{"compound": "CoSb2O6 (cobalt antimonate)", "space_group": "P4_2/mnm", "method": "optB88-vdW", "calculated band gap [eV]": 0.00, "measured": "optical gap 1.82 eV (powder, UV-visible spectroscopy)"}
{"compound": "tetragonal barium molybdate(001) surface", "system": "12.6-Å-thick slab", "method": "v2-sregTM", "calculated band gap [eV]": 4.24, "measured": "bulk BaMoO4 (scheelite, I41/a): optical gap 4.5 eV (powder, ball-milled 5 h at 500 rpm, crystallite size 24 nm, UV-Vis absorption)"}
{"compound": "ScInS2", "space_group": "P6_3/mmc", "system": "+0.5% equibiaxial strain in (10-10)", "method": "DD-r2SCANH+SOC", "calculated band gap [eV]": 1.11}
{"compound": "SrLaCuSe2S", "space_group": "Cmcm", "method": "hybrid DFT (HSE06)", "calculated band gap [eV]": 1.98}
{"compound": "Ba2Sr2Sb2O", "space_group": "I4/mmm", "method": "r2SCAN+rVV10", "calculated band gap [eV]": 0.82}
{"compound": "KInCl3", "space_group": "R3", "method": "GW (G0W0 from r2SCAN)", "calculated band gap [eV]": 4.66}
{"compound": "SiTe4", "space_group": "P-4", "method": "hybrid DFT (HSE06)", "calculated band gap [eV]": 0.41}
{"compound": "TiTe (titanium monotelluride)", "space_group": "I4_1md", "method": "SCAN+rVV10", "calculated band gap [eV]": 0.00}
{"compound": "Sn5S2Se3", "space_group": "I4/mmm", "system": "on the lattice of Pb5S2Se3", "method": "BEEF-vdW", "remark": "doubtful: the gap is so narrow that the bands may be crossed or inverted", "calculated band gap [eV]": 0.14}
{"compound": "TaMn2Co3", "space_group": "Cmmm", "method": "PBEsol+DMFT", "calculated band gap [eV]": 0.00}
{"compound": "InGa5P3As3", "space_group": "P3m1", "method": "hybrid DFT (HSE06)", "calculated band gap [eV]": 1.12}
{"compound": "LiGdCu2P2", "space_group": "P-3m1", "method": "DFT (r2SCAN)", "calculated band gap [eV]": 0.00}
{"compound": "Ag2CuAl3", "space_group": "P4/mmm", "system": "lattice parameters set to Rh2CuAl3 values", "method": "vdW-DF3-opt1", "calculated band gap [eV]": 0.00}
{"compound": "Ge2Sn", "space_group": "I-4m2", "method": "SCAN", "calculated band gap [eV]": 0.00}
{"compound": "CsRbV2As4", "space_group": "F-43m", "method": "hybrid DFT (HSE06)", "calculated band gap [eV]": 0.00}
{"compound": "Mg2MnO3", "space_group": "P-3m1", "method": "hybrid DFT (HSE06)", "calculated band gap [eV]": 4.07}